First-principles data

Formula, Space group, System, Functional, Remark, Mean atomic volume [Å³ per atom], observed
Ni₅AlP, "P4/mmm, tetragonal", -, r2SCAN meta-GGA, -, 11.2, -
AlB₃Sb₃As, "Pm, monoclinic", -, HSE06 hybrid DFT, -, 19.2, -
Sr₃V₂O₈, "C2, monoclinic", +0.8% biaxial strain in the (001) plane, PET-OMAD-S+D3(BJ) (machine-learned potential), -, 13.6, unstrained Sr3V2O8 (R-3m): volume = 14.10 Å³/atom (diffraction)
BaAgSn3, I4mm, -, TM, -, 27.9, -
Cd4BrCl7, Pm, -, r²SCAN+D4, -, 25.7, -
Ba₂HfNbTe₆, "P-1, triclinic", -, r2SCAN meta-GGA, -, 34.9, -
Y₂O₂Te, "Fddd, orthorhombic", -, r2SCAN meta-GGA, -, 18.9, -
Cr₃Co₄Ge₂, "P-3m1, trigonal", -, HISS, doubtful: the cell isn't fully relaxed, 13.3, -